DFT results

[HSE03] NbSiAs (#129): volume = 16.0 Å³ per atom [experimental value: volume = 16.04 Å³/atom (diffraction)]
[r2SCAN] Rh3In2Sn (P-3m1): resistivity times mean free path along worst axis = 11.3 ×10⁻¹⁶ Ω m², spin polarisation of current = 34 %
[HSE06] VW (#129), (101) facet, 8.2 Å thick film: work function = 4.26 eV
[r2SCAN] YZnAsO (P4/nmm): energy of formation = -2.07 eV per atom
[r2SCAN] LaRh6Ge3As (P-6m2): permittivity at 633 nm (ε1) = 3.9, permittivity at 633 nm (ε2) = 23
[r2SCAN+rVV10 with HSE06 band edges] Pbcn Mo2C (101)/P-31m Li2ZrF6 (10-11) (remark: this method failed a lab check: a barrier's change between two metals on one substrate): electron barrier = 1.20 eV, hole barrier = 7.78 eV
[PBEsol] Ga3BNSb3 (#8): volume = 21.5 Å³ per atom
[r2SCAN] 18H-SiC, T/K = 600: frequency below which heat is carried in 100 nm grains (50%) = 290 cm-1, frequency below which heat is carried in 100 nm grains (90%) = 471 cm-1
[r2SCAN] Na3NiH5 (#63): highest polar longitudinal frequency = 1901 cm-1
[r2SCAN] NbGe (#19): unscreened plasma energy of free electrons = 2.01 eV, lowest plasmon = 19.57 eV, sunlight absorbed by an opaque piece = 45 %, daylight through a 10 nm film = 23 %, width of hyperbolic range = 0.00 eV, mean interband ε2 from 800 to 2500 nm = 40
[r2SCAN+rVV10] AlPS4 (#112): shear modulus = 10.9 GPa, Young's modulus = 27.7 GPa, Poisson ratio = 0.27, density = 2.14 g/cm³, hydrostatic bulk modulus = 16.0 GPa, universal anisotropy index = 5.5
[r2SCAN] Cu4O (#10): energy of formation = -0.27 eV per atom
[r2SCAN+rVV10] zinc-blende GaSb (F-43m): lattice thermal conductivity along a at 300 K by the Boltzmann equation in r2SCAN = 37.55 W/(m K), lattice thermal conductivity along b at 300 K by the Boltzmann equation in r2SCAN = 37.55 W/(m K), lattice thermal conductivity along c at 300 K by the Boltzmann equation in r2SCAN = 37.55 W/(m K), free path beyond which half of the heat is carried at 300 K by the Boltzmann equation in r2SCAN = 459.2 nm, mean lattice thermal conductivity with one isotope of each element at 300 K by the Boltzmann equation in r2SCAN = 38.49 W/(m K), share of the heat-carrying phonons' scattering that is by four-phonon collisions at 300 K by the Boltzmann equation in r2SCAN = 22.3 % [experimental value: thermal conductivity = 33 W/(m K) (zincblende, 298 K), thermal conductivity = 0.32 W/(cm K), or 32 W/(m K) (zincblende, single crystal, 300 K)]
[r2SCAN] V4SiTe4S4 (#216): vibrational free energy (50 K) = 38 meV/atom, vibrational free energy (100 K) = 35 meV/atom, vibrational free energy (200 K) = 18 meV/atom, vibrational free energy (298 K) = -9 meV/atom, vibrational free energy (600 K) = -133 meV/atom, vibrational free energy (1000 K) = -356 meV/atom
[r2SCAN+rVV10 with HSE06 band edges] Fm-3m ZrO2 (111)/R-3m LiRhO2 (0001) heterojunction: valence offset (film less substrate) = -3.55 eV, conduction offset (film less substrate) = -1.94 eV
[r2SCAN] Mg3TiPd2 (Fd-3m): permittivity at 633 nm (ε1) = -1.7, permittivity at 633 nm (ε2) = 26
[r2SCAN+rVV10 shifted to the HSE06 gap] SrBi2S4 (#63): calculated onset above band gap = 0.23 eV, onset of direct absorption at 10 per μm = 2.52 eV, direct absorption at 589 nm = 3.5 per μm, efficiency of an ideal solar cell 0.5 μm thick by direct absorption = 24.3 %
[HSE06] C10H11NO2 (#4): calculated least direct gap = 4.56 eV, calculated band gap with spin-orbit coupling = 4.49 eV
[optPBE-vdW] δ-Ni2Al3: lowest optical phonon at the zone centre (negative if imaginary) = 188.0 cm⁻¹
[a learned potential, harmonic, on a structure that the potential relaxed and DFT didn't] CsLi3TiS4 (R3m): lowest optical phonon at Γ (negative if imaginary) by a learned potential = 83 cm⁻¹, highest phonon at Γ without the LO shift by a learned potential = 489 cm⁻¹, lowest phonon among the waves that double the cell (negative if imaginary) by a learned potential = 21 cm⁻¹, most imaginary phonon (negative, or 0 if there is none) by a learned potential = 0 cm⁻¹, top of the phonon spectrum by a learned potential = 511 cm⁻¹, mean phonon frequency by a learned potential = 220 cm⁻¹
[r2SCAN+rVV10] Ba3Zn2Sb2As2 (C2/m) (remark: metallic, and in good metals electrons carry most of the heat): bulk over shear modulus = 1.65, longitudinal sound speed = 3.56 km/s, transverse sound speed = 2.06 km/s, mean sound speed = 2.29 km/s, Debye temperature = 218 K, minimum lattice thermal conductivity = 0.44 W/(m K)
[r2SCAN + spin-orbit coupling] MnPSe3 (#148): magnetic anisotropy constant = -0.35 MJ/m³, magnetic anisotropy energy = -0.26 meV per magnetic atom
[r2SCAN+rVV10] vertical arsenene/ZrNI heterostructure of monolayers: binding energy = 12.78 meV/Å², spacing = 3.76 Å, interface dipole = 0.118 eV
[r2SCAN+rVV10] BiScS3 (#11): mean phonon frequency (Bi) = 76 cm-1, mean phonon frequency (Sc) = 206 cm-1, mean phonon frequency (S) = 222 cm-1